Ca2MgMoO6 (C2/m) was studied in r2SCAN, where its Fröhlich α (electrons) equals 3.58, its stabilisation energy of the electron polaron equals 266 meV, its Fröhlich coupling constant α for holes equals 4.29, its hole polaron binding energy equals 321 meV and its average longitudinal optical (LO) phonon energy equals 70 meV. Within r2SCAN, Ac2AuO2 (I4/mmm) is found to have a mean Au Bader volume of 40.2 Å^3, a mean Ac Bader volume of 24.1 Å^3 and a mean O Bader volume of 14.7 Å^3. Within PBE0, Sr5Nb4O15 (P-3c1) is found to have a cell length a of 5.654 Å and a c of 22.979 Å. In experiments on it, a = 5.666, c = 22.968 Å (293 K, diffraction). Within r²SCAN+D3(BJ), ordered ZnS0.25Te0.75 (Amm2) is found to have a theoretical E_gap of 0.97 eV. Within r²SCAN+rVV10, C13H12N4O2 (P-1) is found to have a N 2p electron count per atom (filled states) of 3.3 and a VBM-referenced center of mass of the occupied N 2p partial DOS of -5.16 eV. Within r2SCAN, wurtz-stannite Cu2HgSiS4 is found to have a root-mean-square displacement of Cu along one axis at 0 K of 0.053 Å, a root-mean-square displacement of Hg along one axis at 0 K of 0.043 Å, a root-mean-square displacement of Si along one axis at 0 K of 0.048 Å and a root-mean-square displacement of S along one axis at 0 K of 0.050 Å. Within HSE06, InP is found to have a theoretical E_gap of 1.36 eV. In the lab, InP (F-43m) shows a band gap of 1.34 eV (zinc blende, 300 K). Within r2SCAN, Ba3TiSn2O9 (P-3m1) (at 300 K) is found to have a κ_ph of 6.8 W/m·K, a phonon thermal conductivity of the isotopically pure crystal of 6.8 W/m·K, a κ_L at 100 nm grain size of 4.4 W/m·K, a phononic thermal diffusivity of 2.7 mm²/s, a C_V/V of 2.50 MJ/(m³ K) and a heat-capacity-weighted mean anharmonic linewidth relative to frequency (%) of 2.3. Within PBEsol, the (010) surface plane of La6CuSe5 (C2/m) (12.7 Å film) is found to have an average DOS within approximately ±0.2 eV of the Fermi level of 0.769 states/eV per atom. Within r²SCAN+rVV10, KLi3Th2Se6 (C2/m) is found to have a density of states effective mass for electrons of 1.4 mₑ, an effective density of states in the conduction band at 300 K of 4.2e+19 per cm³, a ΔE to next CB of 0.30 eV, an effective mass of a hole (m*_h) of 1.8 mₑ, a hole DOS effective mass of 3.8 mₑ and a 300 K effective density of valence-band states N_V of 1.9e+20 per cm³. Within r2SCAN, Rh2PdAl3 (P4/mmm) is found to have a mean Rh Bader volume of 21.9 Å^3, a mean Pd Bader volume of 21.0 Å^3 and a mean Al Bader volume of 5.5 Å^3. Within r2SCAN, Y4Mg5Ni2 (P2/m) is found to have an unscreened intraband plasma energy of 3.20 eV, a lowest of the three principal unscreened plasma energies of 2.97 eV, a ħω of the lowest plasmon of 12.18 eV, a LSPR quality factor −ε′/ε″ (λ = 633 nm) of 0.58, a solar absorptance at zero transmittance of 35 % and a visible light transmittance of a 10 nm film of 36 %. TiNiIrZn (I-4m2) was studied in PBEsol + SOC, where its temperature coefficient of resistivity at 300 K equals 0.37 % per K, its 77 K resistivity equals 1.9 μΩ-cm, its resistivity of a 8 nm nanowire along the most favorable of the three axes at 300 K equals 6.5 μΩ-cm, its current-weighted average electron MFP ⟨ℓ⟩ at 300 K equals 9.6 nm, its τ_Drude (300 K) equals 19 fs and its electronic heat conductivity λ_e at 300 K by the Wiedemann–Franz–Lorenz law equals 58 W/m·K. AgTaMoS4 (Cmcm) was studied in r²SCAN+rVV10, where its magnetic moment equals 0.00 μB/atom. Within HSE06, LiCa2AlSe4 (I-4) is found to have a theoretical direct gap E_g,dir of 3.943 eV, a hole conductivity effective mass (directional harmonic mean) of 2.171 mₑ, a shear modulus (VRH average) of 9.20 GPa, a modulus of elasticity (Hill average) of 25.31 GPa, an elastic constant C11 of 49.96 GPa and an elastic constant C12 of 32.41 GPa. BaNiSn (Pnma) was studied in r2SCAN, where its Ba 5p electron count per atom (filled states) equals 6.0, its E_F-referenced center of mass of the occupied Ba 5p partial DOS equals -13.96 eV, its Ni 3d electron count per atom (filled states) equals 9.0, its E_F-referenced center of mass of the occupied Ni 3d partial DOS equals -1.63 eV, its Sn 5s electron count per atom (filled states) equals 1.7 and its E_F-referenced center of mass of the occupied Sn 5s partial DOS equals -7.36 eV. Within r²SCAN with HSE06 band edges, interstitial H in tetragonal BaO2 (I4/mmm) (in equilibrium with the phases into which the crystal would decompose) is found to have a formation energy (charge 0, Fermi level at VBM) of 1.83 eV and a formation energy (charge -1, Fermi level at VBM) of 2.69 eV. LiC5H3O2N4·2H2O (P1) was studied in r²SCAN+rVV10, where its hole effective mass along a direction 8° from [101] equals 4.6 mₑ, its hole effective mass along a direction 14° from [110] equals 12 mₑ and its hole effective mass along a direction 17° from [1−1−1] equals 21 mₑ. Within PBEsol, Zr3In2Si (P4/mmm) (on the lattice of Zr3In2Al) is found to have a product of resistivity and electron mean free path along the c direction of 54.07 10⁻¹⁶ Ω m². Within HSE06, Hf4Ta4SiGe3 (Amm2) is found to have a ΔH_f of -0.69 eV/atom. Within Boltzmann transport at a constant relaxation time (r²SCAN's bands fitted to HSE06's, with spin-orbit coupling), WSi2 (C222) is found to have a Seebeck coefficient α (no doping, 600 K) of -55 μV K⁻¹, an electron conductivity effective mass m*_c (n = 10²⁰ cm⁻³, T = 600 K) of 0.31 mₑ, a S (n-type, 10²⁰ cm⁻³, 600 K, constant τ) of -79 μV K⁻¹, an inertial (conductivity) effective mass at 600 K with 10²⁰ holes/cm³ of 0.56 mₑ, a S (p-type, 10²⁰ cm⁻³, 600 K, constant τ) of 8 μV K⁻¹ and a N_v*K* for electrons (n = 10²⁰ cm⁻³, T = 600 K) of 2.9. The (100) surface of La3Ga4Al2 (C2/m) (ending in half a plane of La over Ga) was studied in r2SCAN, where its work function Φ equals 3.21 eV. Within r2SCAN, YbFe6Ge6 (P6/mmm) is found to have a shear elastic modulus of 83 GPa and a Young modulus of 205 GPa. Within r²SCAN+rVV10, Tl2Tb2HfS6 (C2/m) is found to have an electron m* (∥ b) of 0.38 mₑ, an effective mass of electrons at an angle of 4° to [101] of 1.9 mₑ and an effective mass of electrons at an angle of 5° to [10−1] of 2.6 mₑ.